According to DD-RSH-CAM, an O self-interstitial (O$_{\mathrm{i}}$) in α-PbO2-type germanium dioxide (remark: further charges may be stable) has a (+1/0) charge transition level above the VBM of 2.26 eV and a (+1/0) charge transition level below the CBM of 2.99 eV. At the rVV10 level, Pt$_{2}$NbS$_{6}$ (C2/m) shows an enthalpy of formation of -0.60 eV per atom. At the DFT (r2SCAN) level, YAg$_{3}$F$_{7}$ (Cm) shows a distance between the nearest yttrium and fluorine atoms of 2.18 angstrom and a distance between the nearest silver and fluorine atoms of 2.23 angstrom. According to r2SCAN+rVV10, Cs$_{2}$TcI$_{5}$Br (I4mm) has a distance between the nearest technetium and bromine atoms of 2.54 angstrom, a distance between the nearest technetium and iodine atoms of 2.73 angstrom and a distance between the nearest cesium and iodine atoms of 3.99 angstrom. At the hybrid DFT (HSE06) level, ZnMn$_{3}$O$_{7}$·3H$_{2}$O (R-3) shows a computed monolayer bandgap E$_{g}$ of 3.68 eV. According to DFT (r2SCAN), La$_{5}$AgZn$_{2}$ (Ibam) has a highest spin moment in any atom-centred sphere of 0.06 μB and an E(best non-AM order) − E(best AM order) of -7.2 meV per magnetic atom. At the DFT (r2SCAN) level, BaMg$_{2}$Sn$_{2}$O$_{7}$ (I4/mmm) (remark: without LO-TO splitting) shows a highest-frequency Γ mode without LO–TO splitting of 743 cm⁻¹. At the r2SCAN+U level, K$_{2}$UTaO$_{6}$ (Fm-3m) shows an E_above_hull of 10 meV atom⁻¹ and a density ρ of 6.88 g/cm³. At the PBEsol + spin-orbit coupling level, HfGeS (P4/nmm) shows a plasma energy ħω_p along a of 3.6 eV and a plasma frequency ω$_{p}$ along c of 1.3 eV. According to DFT (r2SCAN), Y2Ir3PtSi4 (P-4m2) has an electric field gradient (EFG) V$_{zz}$ at yttrium nuclei of 5.06 ×10²¹ V/m² and an Y quadrupolar asymmetry parameter η$_{Q}$ of 0.14. According to r2SCAN+rVV10, TlYSeS (P6$_{3}$mc) has an E_above_hull of 5 meV atom⁻¹, an atomisation energy per atom of 4.79 eV per atom, a density ρ of 6.19 g/cm³ and a formation energy with SOC of -1.629 eV per atom. According to DFT (r2SCAN), TcAg$_{2}$Zn (Fm-3m) has a magnetic moment per atom of 0.67 μ_B/atom. At the r2SCANh level, Ag$_{48}$HgS$_{23}$ (Amm2) shows a magnetic moment per atom of 0.00 μ_B/atom. According to DFT (r2SCAN), ErRhGa (Pnma) has an electric field gradient (EFG) V$_{zz}$ at rhodium nuclei of 10.6 ×10²¹ V/m², a Rh quadrupolar asymmetry parameter η$_{Q}$ of 0.01, an electric field gradient (EFG) V$_{zz}$ at gallium nuclei of -5.15 ×10²¹ V/m², a Ga quadrupolar asymmetry parameter η$_{Q}$ of 0.96, an absolute value of eQV_zz/h at the gallium nucleus of 21.3 MHz and a position of the highest-frequency peak in the gallium NQR spectrum of 12.2 MHz. At the DFT (r2SCAN) level, a Li$_{2}$SiS$_{3}$(010) slab (Cmc2$_{1}$) shows a surface energy σ of 0.39 J/m2. According to DFT (r2SCAN), pyrochlore lanthanum stannate has an enthalpy of formation of -2.81 eV per atom. When La2Sn2O7 (Fd-3m) is measured, the formation enthalpy is -3091 kJ/mol (drop solution calorimetry with the oxides' enthalpies). At the r2SCAN+rVV10 with HSE06 band edges level, O replacing As (OAs) in Ba$_{2}$CaAl$_{2}$As$_{4}$ (C2/m) (site 4i at 0.47 0 0.25) shows a (+1/0) charge transition level above the VBM of 0.82 eV and a (+1/0) charge transition level below the CBM of 0.02 eV. At the r2SCAN + spin-orbit coupling level, electrons in the conduction band of CuCdAlS$_{3}$ (Cm) shows a maximum S²σ/τ at 300 K of 1.8 ×10¹⁰ W/(m K² s), a maximum S²σ/τ at 600 K of 5.0 ×10¹⁰ W/(m K² s) and a maximum S²σ/τ at 900 K of 8.9 ×10¹⁰ W/(m K² s). At the r2SCAN+rVV10 level, Ba$_{4}$Bi$_{5}$As$_{2}$ (P2/m) shows a ratio of absorption cross-section to particle volume for a small sphere suspended in water at wavelengths of 400 to 700 nm of 21 μm²/μm³ and a ratio of absorption cross-section to particle volume for a small sphere suspended in water at wavelengths of 700 to 1350 nm of 6.3 μm²/μm³. At the r2SCAN and HSE06 level, Cr$_{2}$VS$_{4}$ (C2/m) shows an optical dielectric constant of 8.89, an ε$_{0}$ − ε$_{∞}$ of 2.47, an optical refractive index of 2.98, an optical birefringence of 0.132, a normal-incidence reflectivity from ε$_{∞}$ of 0.248 and a clamped-ion polarisability of 20.3 Å³ per formula unit. At the DFT (r2SCAN) level, ZnIn$_{2}$TiO$_{6}$ (R3) shows an electron occupation of the 3d subshell per titanium atom of 1.9, a DOS-weighted average of E − E$_{VBM}$ over occupied Ti 3d states of -3.06 eV, an electron occupation of the 2p subshell per oxygen atom of 5.0 and a DOS-weighted average of E − E$_{VBM}$ over occupied O 2p states of -2.29 eV. At the N12 level, Sr$_{2}$BiSbO$_{6}$ (R-3) (at 8 GPa) shows a reciprocal of the direction-averaged inverse hole effective mass of 1.129 m₀. According to r2SCAN shifted to the HSE06 gap, BeGeAsP (I2$_{1}$2$_{1}$2$_{1}$) has a computed onset–gap separation (E$_{onset}$ − E$_{gap}$) of 1.28 eV, a photon energy hν at the 10 per micron onset of direct absorption of 2.86 eV, a direct-transition absorption coefficient α(589 nm) of 0.082 per μm and an ideal solar cell efficiency for a 0.5 μm thick absorber with direct absorption only of 6.1 %. At the r2SCAN+rVV10 with HSE06 band edges level, Li replacing Mg (LiMg) in magnesium telluride (MgTe) (F-43m) (in the growth that favours it most) (remark: further charges may be stable) shows a defect formation energy E^f for a mid-gap Fermi level of 0.15 eV.